First-principles data

At the r²SCAN with HSE06 band edges level, a V_Sr center in BaSr2GaO4F in I4/mcm (remark: further charges may be stable) shows a transition level above valence band (-1/-2) of 1.61 eV and a transition level below conduction band (-1/-2) of 4.12 eV.
At the r²SCAN level, Ba2IrPd3Sn4 in P-4m2 shows a field gradient Vzz (Ba) of -1.06 ×10²¹ V/m², a field gradient's asymmetry (Ba) of 0.76, a quadrupole coupling size (Ba) of 6.06 MHz and a highest NQR line (Ba) of 3.31 MHz.
At the HISS level, Sc3Rh2Pt in P4/mmm (remark: without LO-TO splitting) shows a highest zone-center phonon of 302 cm-1.
At the HSE level, PbHfS3 in Pnma shows a theoretical least direct gap of 2.17 eV, a theoretical band gap with spin-orbit coupling of 2.01 eV and a theoretical least direct gap with spin-orbit coupling of 2.16 eV.
At the HSE level, SrScPuO6 in P-31c shows a theoretical least direct gap of 3.22 eV.
At the r²SCAN level, CdUO4 in Cmmm (at 300 K) shows a frequency below which heat is carried (50%) of 59 cm-1 and a frequency below which heat is carried (90%) of 249 cm-1.
At the r²SCAN level, linnaeite (Co3S4) (T/K = 600) shows a median free path (heat carriers) of 70 nm, a median speed (heat carriers) of 3.5 km/s and a median lifetime (heat carriers) of 18 ps.
According to r²SCAN, Pr2(HPO3)3·H2O in P2_1/c has a volume of 12.1 Å³/atom. Experimentally, it has a volume of 11.87 Å³/atom (diffraction).
According to LDA, SnV2S5Te in P3m1 (+1% biaxial strain parallel to (0001)) has a magnetic moment of 0.10 μB/atom.
At the r²SCAN shifted to the HSE06 gap level, GaSnO2F in P4mm shows an onset of direct absorption at 1 per μm of 3.99 eV, a theoretical onset above band gap of 0.71 eV, an onset of direct absorption at 10 per μm of 4.32 eV, a direct absorption at 589 nm of 0.00 per μm and an efficiency of an ideal solar cell 0.5 μm thick by direct absorption of 0.0 %.
At the r²SCAN level, BaTb2PdO5 in P4/mbm (T/K = 300) shows a median free path (heat carriers) of 11 nm, a median speed (heat carriers) of 2.5 km/s and a median lifetime (heat carriers) of 4.7 ps.
At the r²SCAN level, Ir2In2B in Immm (remark: without LO-TO splitting) shows a highest zone-center phonon of 612 cm-1.
At the r²SCAN+rVV10 level, Cs2TeS in Pnma shows an electrons per atom (filled shells, S 3p) of 5.0 and a band centre from the valence band top (filled shells, S 3p) of -1.74 eV.
According to HSE, Tl2Fe(SeO3)2 in C2/m has a sizes of the largest moments within atomic spheres (Fe) of 3.53 μB.
According to HSE, MgZnO2 in P3m1 has a theoretical band gap of 3.59 eV. Experimentally, MgZnO2 (alloy, P63mc) has a band gap of 4.5 eV (film).
According to r²SCAN with HSE06 band edges, a Zr_Y center in yttrium aluminium monoclinic (Y4Al2O9) (4e site (0.28, 0.09, 0.81)) has a unpaired electrons (charge +1) of 0.00, a unpaired electrons (charge 0) of 1 and a unpaired electrons (charge -1) of 0.00.
According to r²SCAN, La2ZnGe3 in Fmmm has an interband ε2 (3 eV) of 14 and an interband ε2 (5 eV) of 7.8.
According to r²SCAN+U, Ni11V8O32 in P-1 has a density of 4.72 g/cm³ and an energy above competing phases of 40 meV/atom.
According to r²SCAN, ZrTi2W in P4/mmm has a theoretical band gap with spin-orbit coupling of 0.00 eV.
At the r²SCAN+rVV10 level, C2/m TiO(001) on Pna21 ZnGeN2(010) (remark: this method failed a lab check: work of separation) shows a work of separation of 2.91 J/m².
At the HSE level, the XPS Te 3d5/2 signal of CuIn2AsTe2 in I-4m2 shows a binding energy from the valence band top of 569.45 eV.
According to r²SCAN, WIr7 in Fm-3m (remark: metallic, and in good metals electrons carry most of the heat) has an electronic thermal conductivity by Wiedemann Franz at 300 K of 100 W/(m K), a bulk over shear modulus of 1.55, a longitudinal sound speed of 5.63 km/s, a transverse sound speed of 3.31 km/s, a mean sound speed of 3.67 km/s, a Debye temperature of 450 K and a minimum lattice thermal conductivity of 1.2 W/(m K).
At the r²SCAN+rVV10 level, K2SbCl5 in P2_1/c shows an energy above hull of 0.0 meV/atom, a cohesive energy of 3.14 eV/atom, a density of 2.81 g/cm³ and a formation energy with spin-orbit coupling of -1.732 eV/atom.
According to r²SCAN, Sr2Rh5InB2 in P4/mbm has a reflectance (450 nm) of 39 %, a reflectance (550 nm) of 45 %, a reflectance (633 nm) of 47 % and a reflectance (650 nm) of 48 %.